Computed values

r2SCAN+rVV10 run on K5NaI6 (space group C2/m, No. 12) finished: mean atomic volume = 41.2 A^3/atom
r2SCAN+rVV10 run on Ba3LuSb3 (space group C2/c, No. 15) finished: mean atomic volume = 37.9 A^3/atom
HSE12s run on Ta3Ru2CN4 (space group P3m1, No. 156) finished: mean atomic volume = 10.7 A^3/atom
DFT (PBEsol) run on Ba2IrZnN (space group P4/mmm), +1% uniaxial strain along [110] finished: mean atomic volume = 24.4 A^3/atom
PET-MAD-S 1.6+D3(BJ) (machine-learned potential) run on Ba2Ag5BiSe2S4 (space group C2/m) finished: mean atomic volume = 24.0 A^3/atom
r2SCAN meta-GGA run on YPtZnAl2 (space group I4mm, No. 107) finished: mean atomic volume = 18.4 A^3/atom
DFT-LDA run on KLaO2 (space group R-3m, No. 166), at 7.5 GPa finished: mean atomic volume = 16.3 A^3/atom; vs measured: KLaO2 (R-3m) at ambient pressure: volume = 18.49 Å³/atom (diffraction)
r2SCAN meta-GGA run on K2Sc2P2O (space group I4/mmm) finished: mean atomic volume = 21.9 A^3/atom
r2SCAN meta-GGA run on CrRh2Pt8 (space group C2/m) finished: mean atomic volume = 14.9 A^3/atom
SCAN run on D03 Cu3Al finished: mean atomic volume = 11.9 A^3/atom
r2SCAN meta-GGA run on SrIr3Ge2 (space group P6/mmm, No. 191) finished: mean atomic volume = 17.7 A^3/atom
SG4 run on YNi5Al2 (space group I4/mmm, No. 139) finished: mean atomic volume = 12.8 A^3/atom